Compound & Space group & System & Theory & Remark & Result & experiment \\
\hline
Cu4SiP8 & I41/a & (100) surface, ending in P over Cu, from the bulk band edges & r²SCAN & - & E$_{vac}$ − E$_{VBM}$ 5.1 eV & - \\
NbSe$_2$ & P$\bar{6}$m2 & - & r²SCAN+rVV10 & - & cell volume per atom 24 A^3/atom & NbSe2 (R3m): volume 21.62 Å³/atom (diffraction) \\
beta-MnO$_2$ & P4$_2$/mnm & - & r²SCAN+U & - & vibrational free energy at 50 K 83 meV/atom; vibrational free energy at 100 K 82 meV/atom; vibrational free energy at 200 K 78 meV/atom; vibrational free energy at 298 K 67 meV/atom; vibrational free energy at 600 K 3 meV/atom; vibrational free energy at 1000 K -137 meV/atom & - \\
BaV$_2$SiO$_8$ & C2/m & - & r²SCAN & - & shear modulus of elasticity 39.8 GPa; Young's modulus of elasticity 99.5 GPa; ν 0.25; density ρ 3.88 g/cc; incompressibility K 56.4 GPa; universal anisotropy 1.3 & - \\
Mg$_2$HfNbN$_4$ & P2/m & - & r²SCAN & - & plasma frequency 4.02 eV; RMS Fermi velocity 5.54 ×10⁵ m/s; product of electrical resistivity ρ and carrier mean free path λ 17.4 ×10⁻¹⁶ Ω m²; ħω_p,min 2.92 eV; max. plasma freq. 4.88 eV; resistivity × MFP along the best axis 12.1 ×10⁻¹⁶ Ω m² & - \\
Sr$_8$P$_5$H & I$\bar{4}$ & - & r²SCAN+rVV10 & - & principal EFG component V$_{zz}$ at the H site -0.051 ×10²¹ V/m²; quadrupole asymmetry parameter for hydrogen 0.00; magnitude of e²qQ/h at the H site 0.0035 MHz; highest H NQR frequency 0.0026 MHz & - \\
LaMgPd4Ga2 & R-3m & - & r²SCAN & - & width of the photon-energy range with hyperbolic dispersion 0.00 eV; avg. Im ε$_{inter}$ for λ from 800 to 2500 nm 43 & - \\
CsLiPm2S4 & Cmcm & - & r²SCAN+rVV10 & 4f levels left out & calculated min. direct gap 2.16 eV & - \\
ScZr$_2$Ni$_9$ & P4/mmm & - & r²SCAN & - & mean Bader basin volume V$_{Bader}$ of Sc 9.3 Å3; mean Bader basin volume V$_{Bader}$ of Zr 12.0 Å3; mean Bader basin volume V$_{Bader}$ of Ni 13.2 Å3 & - \\
Ni$_2$B & I4/mcm & - & r²SCAN & - & electron–phonon coupling constant λ 0.21; proportion of the total e-ph coupling strength λ carried by the three lowest-lying branches 26 %; superconducting T$_c$ 0.00 K; anisotropic T$_c$ 0.00 K; γ (with electron-phonon mass enhancement) 4.9 mJ/(K² mol of formula units); total density of states at E$_F$ (spin up + spin down) 0.57 per eV per atom & - \\
CoNi$_2$ & C2/c & - & r²SCAN & - & magnetization M 1.1 μ_B/atom & - \\
Ba2ZrH8 & Pnma & - & r²SCAN & - & formation energy relative to the convex hull 0.0 meV/atom; atomization energy per atom 3.18 eV/atom; density ρ 4.13 g/cc & - \\
Ho2SiO5 & P21/c & at 300 K & r²SCAN & - & cubic force at classical thermal amplitudes (% of harmonic) 13; percentage share of four-phonon interactions in the scattering of heat-conducting phonons 9; 100 × κ$_C$/(κ$_P$ + κ$_C$) 18 & - \\
amorphous GeO2 & - & Ti on Ge's site, mean over sites & HSE06 & this method failed its lab check; a learned potential made the glass; only 3 of 6 sites gave a value & effective correlation energy U for charge state -1 -0.17 eV & - \\
Cs$_3$CrO$_4$ & C2 & - & r²SCAN+U & - & calculated min. direct gap 0.67 eV & - \\
ScWSi & Pnma & - & r²SCAN & - & unscreened Drude plasma frequency ħω_p 3.14 eV; lowest principal unscreened plasma frequency 2.50 eV; lowest plasmon excitation energy 18.71 eV; solar absorptance of an opaque sample 49 %; fraction of daylight transmitted by a 10-nm-thick film 23 %; width of the photon-energy range with hyperbolic dispersion 0.00 eV & - \\